crystal; symmetry; case; functional; remark; result; lab value
GeNa; C2/c, No. 15; start: r²SCAN; GW (G₀W₀@r²SCAN); -; calculated E_g 1.52 eV; -
rhombohedral Sb; R-3m, No. 166; +2% equibiaxial strain in (10-10); PET-OMAD-S (machine-learned potential); -; "strain-induced change in total energy 4.932 meV/atom; mean in-plane stress (negative in compression) 1.264 GPa"; -
Cl₆In₂Ti; Fm-3m, No. 225; -; r²SCAN+rVV10; -; magnetic moment per atom 0.00 μ_B/atom; -
TaAl; P4/mmm; -; DFT (PBE); -; enthalpy of formation -0.23 eV/atom; TaAl (phase not stated): formation enthalpy = -19.2 kcal/mol (298 K)
ordered Ge₀.₅Si₀.₅O₂; I4₁md, No. 109; -; PBE0; -; calculated E_g 5.83 eV; -
EuLi₂O₂; P-3m1, No. 164; -; r2SCAN meta-GGA; -; volume per atom 11.6 Å³ per atom; -
Ag₃CsO₂; P-3m1, No. 164; -; r2SCAN meta-GGA; -; volume per atom 25.3 Å³ per atom; -
B₂BaP₄; C2, No. 5; -; r²SCAN+rVV10; without LO-TO splitting; highest phonon wavenumber at q = 0 (without LO–TO splitting) 693 cm⁻¹; -
α-NaO₃V; -; -; r²SCAN+U; -; "D_calc 2.92 g/cm3; energy above the convex hull of competing phases -44 meV/atom"; density = 2.91 g/cm³ (α, monoclinic, single crystal, directly measured)
WSeS; R3m; -; r²SCAN+rVV10; -; static k value 11.4; -
Al4Si9P3; P-4m2; -; PBEsol, at 300 K with vibrations; -; vibrationally corrected PBEsol equilibrium volume at room temperature 20.65 Å³ per atom; -
MoNb₂Ti; F-43m, No. 216; -; linear response in PBEsol; -; electron-phonon mass enhancement parameter λ 1.25; MoNb2Ti (alloy, Im-3m): electron–phonon coupling constant = 0.55 (by McMillan's formula, McMillan formula from Tc and Debye temperature)
Ca₅Mn₂O₇; P-1, No. 2; -; r²SCAN+U; -; calculated direct band gap 3.53 eV; -
MgMoN₄Sr₂; I-4, No. 82; -; HSE06 hybrid DFT; -; calculated direct band gap 3.43 eV; -
4H hexagonal Ag; -; -; r2SCAN meta-GGA; -; compression modulus 103 GPa; Ag (Fm-3m): bulk modulus = 101 GPa
Fe₃GeN; I4/mcm, No. 140; -; r2SCAN meta-GGA; -; "current spin polarization along the optimal direction 0.0 %; maximal altermagnetic spin-splitting energy 0.00 eV; avg. altermagnetic splitting ΔE_avg 0.000 eV; stabilization energy of the best altermagnetic state over the best non-altermagnetic state -51.9 meV per magnetic atom"; -